formula  space group  case  expt.  theory  300 K lattice-scattering resistivity in the basal plane [micro-ohm cm]  c-axis electron-phonon resistivity at 300 K [micro-ohm cm]  electron-phonon coupling strength λ  electronic mean free path at T = 300 K [nm]
TiAg2Zn  I4/mmm  -  -  DFT (r2SCAN)  25.29  25.28  0.305  6.090
KNi2Se2  I4/mmm  P = 4 GPa  KNi2Se2 (I4/mmm) at ambient pressure: resistivity = 350 μΩ cm (polycrystal, 295 K)  DFT (PBEsol)  65.80  152.8  0.770  1.844
SrCa3Zn2  P4/mmm  -  -  DFT (r2SCAN)  22.81  27.10  0.320  7.090
Ru2Ni  I4/mmm  -  -  DFT (r2SCAN)  10.57  17.72  0.610  4.738
SrAuLiSi2  I-4m2  -  -  DFT (r2SCAN)  20.11  13.51  0.341  9.572